Task: estimate the r2SCAN meta-GGA result for sodalite-type Na4Ga3Ge3O12Cl.
Answer: formation energy relative to the convex hull 0.0 meV/atom, atomization energy per atom 4.61 eV per atom and crystallographic density D_x 3.27 g cm⁻³

Task: estimate the SevenNet-0 (machine-learned potential) result for HfV2Rh9 (space group P-3m1, No. 164).
Answer: isotropic shear modulus μ (Hill approximation) 69.85 GPa, VRH-averaged elastic modulus E 191.0 GPa, frequency of the highest optical mode at Γ in the computed cell 213.0 1/cm, formation energy referenced to the Pm-3m phases of VRh3 and HfRh3 3.807 meV/atom, Hill-averaged Poisson ratio 0.367 and polycrystalline longitudinal sound velocity 5.348 km/s

Task: estimate the HSE06 + spin-orbit coupling result for holes in antiperovskite Ba3SnO (space group Pm-3m).
Answer: maximum power factor per unit relaxation time (PF/τ) at 300 K 5.7 ×10¹⁰ W/(m K² s), maximum power factor per unit relaxation time (PF/τ) at 600 K 16 ×10¹⁰ W/(m K² s) and maximum power factor per unit relaxation time (PF/τ) at 900 K 34 ×10¹⁰ W/(m K² s)

Q: What does r2SCAN+rVV10 give for P63/mmc Co(0001) on P63mc CdS(0001)B, fit 2 (remark: this method failed a lab check: work of separation)?
A: The work of separation per unit area is 1.98 J m⁻².

Q: What does r2SCAN meta-GGA give for YAcO2Se (space group P4mm, No. 99) (temperature: 600 K)?
A: The phonon frequency below which 50% of the heat is carried is 48 1/cm and the phonon frequency below which 90% of the heat is carried is 177 1/cm.

Task: estimate the r2SCAN meta-GGA result for FeNiGaAl (space group Pmmm).
Answer: maximum spin moment within an atomic sphere 2.04 μ_B

Task: estimate the r2SCAN+U result for Fe2P2O7·2H2O (space group P2_1/c, No. 14).
Answer: K/μ 1.98, longitudinal wave velocity 5.81 km/s, v_t 3.19 km/s, Debye-averaged speed of sound 3.56 km/s, Θ_D 494 K and κ_L,min 1.5 W/m-K

Task: estimate the r2SCAN meta-GGA result for LaScSi4 (space group Pbam, No. 55).
Answer: theoretical E_g 0.0 eV

Task: estimate the r2SCAN meta-GGA result for KCm2F8 (space group C2/m).
Answer: Cm 6d partial density of states at the Fermi level per eV per Cm atom 0.031, Cm 5f partial density of states at the Fermi level per eV per Cm atom 2.58 and F 2p partial density of states at the Fermi level per eV per F atom 0.21

Q: What does r2SCAN + spin-orbit coupling give for CB electrons in chalcopyrite MgGeSb2 (remark: The undoped crystal's own electrons and holes change the coefficient by 10 μV/K or more up to 10¹⁸ per cm³ at 600 K and up to 10¹⁹ at 900 K, and the second set's often at heavier doping and lower temperature too. Those values hang on the gap, and on giving electrons and holes the same relaxation time. r2SCAN usually makes a gap too narrow. HSE06 gives these bands a gap of 0.87 eV)?
A: The thermopower at 300 K for a doping level of 1e+18 cm⁻³ is -455 μV/K, the thermopower at 300 K for a doping level of 1e+19 cm⁻³ is -271 μV/K, the thermopower at 300 K for a doping level of 1e+20 cm⁻³ is -144 μV/K and the thermopower at 300 K for a doping level of 1e+21 cm⁻³ is -50 μV/K.

In experiments on BaZnOS (Cmcm), the band gap is 3.9 eV (powder, diffuse reflectance).
Q: What does HSE06 hybrid DFT give for BaZnOS (space group Cmcm)?
A: The theoretical E_g is 3.4 eV.

Task: estimate the r2SCAN+rVV10 result for C14H22O8P2S2 (space group P-1, No. 2).
Answer: formation energy relative to the convex hull 136 meV/atom, atomization energy per atom 4.59 eV per atom and crystallographic density D_x 1.62 g cm⁻³

Task: estimate the r2SCAN+U result for CsBaCrO4 (space group P2_1/m, No. 11).
Answer: minimum Cr–O interatomic distance 1.70 Å, minimum Ba–O interatomic distance 2.67 Å and minimum Cs–O interatomic distance 3.12 Å

Q: What does r2SCAN + spin-orbit coupling give for bismuth-I (remark: The undoped crystal's own electrons and holes change the coefficient by 10 μV/K or more up to 10¹⁹ per cm³ at 300 K, up to 10²⁰ at 600 K and up to 10²⁰ at 900 K, and the second set's often at heavier doping and lower temperature too. Those values, of which some even have their sign reversed, hang on the overlap, and on giving electrons and holes the same relaxation time. r2SCAN can close a real gap. HSE06 gives these bands no gap)?
A: The intrinsic thermopower at 300 K with a scattering rate proportional to the density of states is -79 μV/K, the intrinsic thermopower at 600 K with a scattering rate proportional to the density of states is -60 μV/K and the intrinsic thermopower at 900 K with a scattering rate proportional to the density of states is -44 μV/K.

Task: estimate the r2SCAN+rVV10 result for TbBiBr6 (space group C2).
Answer: average electron effective mass 2.00 m0

Task: estimate the r2SCAN with HSE06's shift result for amorphous As46Ge24S30 (remark: a learned potential made the glass).
Answer: refractive index at a wavelength of 1550 nm 3.150